## ZnRh2Se4 (zinc rhodium selenide) (Fd-3m), Zn_i
r²SCAN with HSE06 band edges results
remark: further charges may be stable
(2+/+) charge transition level above the VBM: 0.67 eV
(2+/+) charge transition level below the CBM: 0.66 eV
(+/0) charge transition level above the VBM: 0.68 eV
(+/0) charge transition level below the CBM: 0.65 eV

## La2MnGe4 (lanthanum manganese germanide) (Amm2)
r2SCAN results
principal component of the electric field gradient at the manganese site: -1.81 ×10²¹ V/m²
ηQ(Mn): 0.30
Mn quadrupolar coupling magnitude: 14.4 MHz
highest pure quadrupole resonance frequency of manganese: 4.25 MHz

## barium stannate (Imma)
MACE-MPA-0 (machine-learned potential) results
max. Γ phonon freq. (computed cell): 690.2 cm^-1

## iron germanide (Pnma)
r2SCAN results
remark: metallic, and in good metals electrons carry most of the heat
bulk-to-shear modulus ratio: 1.87
vl: 5.39 km s⁻¹
transverse wave speed cT: 3.01 km s⁻¹
mean sound speed: 3.35 km s⁻¹
Debye temperature TD: 416 K
amorphous limit of the lattice thermal conductivity: 1.1 W m⁻¹ K⁻¹
lab value: FeGe (P6/mmm): mean speed of sound = 3.06 km/s (powder, 298 K, 57Fe nuclear inelastic scattering); FeGe (cubic B20, P213): Debye temperature = 390 K (single crystal, calorimetric, low-temperature specific heat)